First-principles data

DFT-PBEsol run on AlNaMg2Te4 (I-42m), constrained to the Mg2AgAlTe4 lattice (remark: without LO-TO splitting) finished: highest phonon wavenumber at q = 0 (without LO–TO splitting) = 332 cm-1
DFT-HSE06 run on LaAlO glass (atomic ratio La:Al:O = 20:20:60), C_i defect (remark: this method missed its lab check; a learned potential made the glass) finished: SD of vertical charge transition level from E_VBM across defect sites (q: +3 → +4) = 0.41 eV, SD of vertical charge transition level from E_VBM across defect sites (q: +3 → +2) = 0.22 eV, SD of vertical charge transition level from E_VBM across defect sites (q: +2 → +1) = 0.21 eV, SD of vertical charge transition level from E_VBM across defect sites (q: +1 → +2) = 0.44 eV, SD of vertical charge transition level from E_VBM across defect sites (q: 0 → +1) = 0.70 eV, SD of vertical charge transition level from E_VBM across defect sites (q: 0 → -1) = 0.23 eV
DFT-r2SCAN run on Al3AgLa2 (P63/mmc) finished: unscreened free-carrier plasma energy ħω_p = 3.44 eV, smallest principal Drude plasma energy ħω_p = 3.18 eV, energy of the lowest-lying plasmon = 12.50 eV, plasmonic quality factor −ε1/ε2 at 633 nm = 0.11, total solar absorptance of an opaque surface = 38 %, light transmittance τv of a 10 nm layer = 17 %
DFT-PBEsol run on Nb2B3(001) surface (Cmcm), 7.8 Å thick film finished: electronic density of states near the Fermi level (within about 0.2 eV) = 0.291 states/eV per atom
DFT-r2SCAN run on Pd2Ni2Ti2HfAs4 (Pm) finished: ρλ product along the least favorable axis = 272 ×10⁻¹⁶ Ω m²
DFT-PBEsol run on Ag2Ba2SeTeF2 (P4mm), biaxially strained by +1.5% in the (100) plane (remark: without LO-TO splitting) finished: highest phonon wavenumber at q = 0 (without LO–TO splitting) = 246 cm-1
DFT-r2SCAN run on Ga7Au3La (R-3c) finished: Re εr at 633 nm wavelength = -7.3, ε″(633 nm) = 34
r²SCAN+rVV10 with HSE06 band edges run on cinnabar-type HgTe, Sb_Te defect finished: (+1/-1) CTL above the VBM = 0.16 eV, (+1/-1) CTL below the CBM = 0.79 eV
GFN1-xTB (tight binding) run on InAl4P3As2 (I-4m2) finished: volume per atom = 23 Å^3/atom
r²SCAN+rVV10 run on C9H3BCl4F2N2 (P-1) finished: volume per atom = 13 Å^3/atom [experiment: volume 13.74 Å³/atom (90 K, diffraction)]
r²SCAN+SOC run on perovskite IrSrO3(100) surface, 5.6 Å thick film (remark: doubtful: it includes the strain energy of another functional's geometry) finished: γ_surf = 1.2 J m⁻²
DFT-r2SCAN run on Mo3ScB4 (Amm2) finished: Re εr at 633 nm wavelength = -0.87, ε″(633 nm) = 26
DFT-r2SCAN run on ScMg2Ag6 (C2/c) finished: ρλ product along the least favorable axis = 19.7 ×10⁻¹⁶ Ω m²
DFT-r2SCAN run on CoYP (I41md) finished: Im ε_inter at ħω = 3 eV = 4.5, Im ε_inter at ħω = 5 eV = 8.5
DFT-HSE06 run on RbCsGeO2S (C2/m) finished: calculated lowest direct bandgap = 4.30 eV, calculated fundamental gap including spin–orbit effects = 4.10 eV
r²SCAN+rVV10 run on NaCl-type TbAs(100) deposited on monoclinic Y2SiO5(10-1) finished: shortest distance across the interface = 2.26 Å, interface dipole potential = 0.96 eV
DFT-PBEsol run on Ru2TiSc(103) surface (P4/mmm) finished: work function = 4.0 eV
DFT-r2SCAN run on Ga5Ir4Ni (P4/mmm) finished: elastic stiffness C11 = 330 GPa, elastic stiffness C12 = 151 GPa, elastic stiffness C13 = 220 GPa, elastic stiffness C33 = 232 GPa, elastic stiffness C44 = 80.1 GPa, elastic stiffness C66 = 76.1 GPa
r²SCAN+rVV10 run on I4/mmm BaO2(001) on Pnma BiCuS2(001) finished: ideal work of separation = 0.362 J m⁻², shortest distance across the interface = 3.07 Å, interface dipole potential = -0.272 eV
DFT-r2SCAN run on MnCa2BaSe4 (Cmcm) finished: mean-field transition temperature TMF = 179 K, Curie–Weiss temperature = -210 K
DFT-r2SCAN run on AlRh5Ta2 (Pbam) finished: average partial charge on tantalum by Bader partitioning = 1.55 e, average partial charge on rhodium by Bader partitioning = -1.02 e, average partial charge on aluminum by Bader partitioning = 2.00 e
HSE06+SOC run on CdHg2S3 (Cc) finished: intrinsic thermopower at 600 K with a scattering rate proportional to the density of states = -750 uV/K, intrinsic thermopower at 900 K with a scattering rate proportional to the density of states = -485 uV/K
HSE06+SOC run on NbBO4 (I41/amd), positive charge carriers (holes) finished: Seebeck coefficient (1e+18 cm⁻³ doping, 300 K) = 631 uV/K, Seebeck coefficient (1e+19 cm⁻³ doping, 300 K) = 433 uV/K, Seebeck coefficient (1e+20 cm⁻³ doping, 300 K) = 238 uV/K, Seebeck coefficient (1e+21 cm⁻³ doping, 300 K) = 75 uV/K
DFT-HSE06 run on SrLi2SiO4 (P3121) finished: calculated bandgap = 6.5 eV
DFT-r2SCAN run on ZnLiPd6Pt4 (I4/mmm) finished: lowest optical phonon frequency at Γ (imaginary shown as negative) = 58.62 cm-1
r²SCAN+U+rVV10 shifted to the HSE06 gap run on PbInVCl6 (P312) finished: calculated absorption onset relative to the band gap = 0.01 eV, direct absorption onset at α = 10 μm⁻¹ = 3.42 eV, linear absorption coefficient (direct transitions, 589 nm) = 1.9 per μm, theoretical maximum power conversion efficiency of a 0.5 μm thick solar cell from direct absorption = 21.9 %
DFT-r2SCAN run on FrInPb (P4/nmm) finished: average partial charge on francium by Bader partitioning = 0.63 e, average partial charge on indium by Bader partitioning = 0.02 e, average partial charge on lead by Bader partitioning = -0.65 e
DFT-PBEsol run on thortveitite (Sc2Si2O7) (C2/m), biaxially strained by +1.2% in the (001) plane (remark: without LO-TO splitting) finished: highest phonon wavenumber at q = 0 (without LO–TO splitting) = 1114 cm-1
DFT-r2SCAN run on Al3Ni9C (P4/mmm) finished: nickel 3d occupation number per atom = 8.8, EF-referenced center of mass of the occupied Ni 3d partial DOS = -2.26 eV, aluminum 3p occupation number per atom = 2.4, EF-referenced center of mass of the occupied Al 3p partial DOS = -4.41 eV, carbon 2p occupation number per atom = 3.5, EF-referenced center of mass of the occupied C 2p partial DOS = -6.64 eV
DFT-HSE06 run on Li4Zn(NH2)6 (C2221) finished: calculated bandgap = 4.4 eV
DFT-r2SCAN run on Sn3ZrF10 (Cmcm) finished: EFG Vzz (Zr) = -13.5 ×10²¹ V/m², asymmetry parameter η of the Zr EFG tensor = 0.19, magnitude of CQ(Zr) = 57.6 MHz, highest ν_NQR(Zr) = 17.2 MHz
DFT-r2SCAN run on chalcopyrite ZnSnP2 (I-42d), Sn and Zn on each other's sites, charge: 0 finished: formation energy of a close antisite pair = 0.81 eV